Q: What does an optimally tuned hybrid with spin-orbit coupling give for SrY2Se4 (P2/m)?
A: The computed band gap is 2.56 eV.

Q: What does HSE give for O4Os (C2/c, monoclinic)?
A: The computed band gap is 4.74 eV.

Q: What does HSE give for AlGeTe (R-3m, rhombohedral)?
A: The computed band gap is 1.28 eV.

Q: What does r²SCAN give for CoCuS2Tl (Cc, monoclinic)?
A: The computed band gap is 0.72 eV.

Q: What does GLLB-SC give for antifluorite Li2Se (uniaxial [111] strain of +2%, laterally clamped)?
A: The computed band gap is 5.25 eV.

Q: What does HSE give for Bi2ClF (C2/m)?
A: The computed band gap is 0.82 eV.

Task: estimate the HSE result for Rb2(OH)2·H2O (Cm, monoclinic).
Answer: computed band gap 5.18 eV

Task: estimate the HSE result for K2HgSnTe4 (I-42m).
Answer: computed band gap 1.18 eV

Q: What does DFT-LDA give for V2O2ClBr (Pmm2)?
A: The computed band gap is 0.00 eV.

Q: What does HSE give for BaIN2V (C222_1, orthorhombic)?
A: The computed band gap is 1.55 eV.

Task: estimate the G0W0 with spin-orbit coupling result for matlockite-type BiBrO.
Answer: computed band gap 3.16 eV
In experiments on it, the band gap is 2.63 eV (undoped, solvothermal microspheres).

Q: What does an optimally tuned hybrid give for O23Si12 (P1, triclinic)?
A: The computed band gap is 9.54 eV.

Q: What does HSE give for rock-salt AgBr (Fm-3m) (+1% biaxial strain in the (111) plane)?
A: The computed band gap is 2.00 eV.
In the lab, unstrained AgBr (Fm-3m) shows a band gap of 2.7 eV (indirect).

Task: estimate the GW (G0W0 from r2SCAN) result for H4P4Ru (C222_1, orthorhombic) (start: r²SCAN).
Answer: computed band gap 2.47 eV

Q: What does PBE0@PBE give for rock-salt SeSr (under uniaxial strain of -0.8% in the [110] direction)?
A: The computed band gap is 3.73 eV.
In experiments on unstrained SeSr (NaCl type, Fm-3m), the optical gap is 3.73 eV (300 K, absorption edge).

Task: estimate the r2SCAN+rVV10 result for K2SiTe4Tl2 (Cc, monoclinic).
Answer: computed band gap 1.16 eV

Q: What does HSE03 give for a (100)-oriented t-HfO2 surface (slab thickness = 7.1 Å)?
A: The computed band gap is 5.07 eV.
Experiment gives bulk HfO2 (phase not stated) a band gap of 5.8 eV (approximate value).

Q: What does r²SCAN give for HgInAlTe4 (I-4)?
A: The computed band gap is 1.40 eV.

Q: What does HSE give for ordered Zr0.5Ti0.5O2 (P2/c, monoclinic)?
A: The computed band gap is 4.75 eV.
In experiments on Zr0.5Ti0.5O2 (alloy, Pbcn), the band gap is 3.65 eV (diffuse reflectance at room temperature).

Q: What does GW (G0W0 from PBE) give for B4 OZn (biaxially strained by -1% in the (0001) plane)?
A: The computed band gap is 1.79 eV.
As measured, unstrained OZn (P63mc) has a band gap of 3.2 eV (300 K).

Task: estimate the r²SCAN result for a (110)-oriented CrLiRu2 surface (Fm-3m, cubic) (slab thickness = 10.3 Å) (remark: doubtful).
Answer: computed band gap 0.00 eV

Task: estimate the HSE result for Al(CO3)(OH) (Cc, monoclinic).
Answer: computed band gap 6.93 eV

Q: What does r2SCAN+rVV10 give for Cs6PtS2 (P-3m1, trigonal)?
A: The computed band gap is 1.85 eV.

Task: estimate the HSE result for cubic BP.
Answer: computed band gap 2.07 eV
Experimentally, it has a band gap of 2.0 eV (adamantine, 300 K).

Task: estimate the r²SCAN result for P3RbZn2 (Imm2, orthorhombic).
Answer: computed band gap 0.00 eV

Q: What does GGA-PBEsol give for ZrScN2 (Pmmn) (2 + 2 superlattice)?
A: The computed band gap is 0.00 eV.

Task: estimate the r2SCANh result for As2GeMg (I-42d, tetragonal).
Answer: computed band gap 1.72 eV

Q: What does r²SCAN give for NiSi3W4 (I4/mcm, tetragonal)?
A: The computed band gap is 0.00 eV.

Q: What does r²SCAN give for ThNiPN (P4/nmm)?
A: The computed band gap is 0.00 eV.

Task: estimate the HSE result for GaN2P (P2_1, monoclinic).
Answer: computed band gap 2.91 eV

Q: What does GW (G0W0 from r2SCAN) give for Na2CaTiS4 (P2) (start: r²SCAN)?
A: The computed band gap is 2.38 eV.

Q: What does HSE give for CuLi2N (P-3m1, trigonal)?
A: The computed band gap is 0.52 eV.